| Formula | Symmetry | Theory | Remark | Volume [Å³ per atom] | observed |
|---|---|---|---|---|---|
| ruthenium germanide (Ru3Ge2) | P21/m, #11 | DFT-r2SCAN | - | 13.7 | - |
| Heusler Co2MnGe | - | DFT (LDA) | - | 10.9 | - |
| Sr2Am(PO4)2 | R-3m | DFT-r2SCAN | - | 12.9 | - |
| zircon-type lutetium arsenate | - | DFT-HSE06 | - | 12.7 | volume = 12.53 Å³/atom (diffraction) |
| intermetallic YMnCo4 | F-43m, #216 | SevenNet-0 (machine-learned potential) | - | 13.7 | - |
| C30H30O6S2 | C2, #5 | r2SCAN+rVV10 | - | 9.3 | - |
| CdI2-type GeI2 | P-3m1 | vdW-DF-cx | - | 34.8 | GeI2 (P-6m2): volume = 32.94 Å³/atom (diffraction) |
| Ag4Ge2TeS5 | Cm | DFT-r2SCAN | - | 23.8 | - |
| intermetallic Ca2AuBi | Fm-3m, #225 | PET-OMAD-S (machine-learned potential) | - | 26.1 | - |
| yttrium manganese hafnium oxide (Y2MnHfO6) | P21/c, #14 | r2SCAN+U | - | 12.6 | - |
| beryllium copper scandium telluride (Be2CuScTe4) | C2, #5 | SevenNet-0+D3(BJ) (machine-learned potential) | doubtful: it relaxed to a cell whose proportions differ from the given one's by over 8% | 25.3 | - |
| Bi2Si3O9 | P63/m, #176 | r2SCANh | - | 13.7 | - |
| Ni3Sb2S2 | C2/m | DFT-r2SCAN | - | 17.4 | - |
| Mg2InAsN4 | Pmn21 | DFT-HSE06 | - | 12.7 | - |
| intermetallic MnCo3 | P-6m2, #187 | DFT-PBEsol | doubtful | 10.1 | - |
| intermetallic La4YAg | P4/mmm, #123 | DFT-r2SCAN | - | 34.3 | - |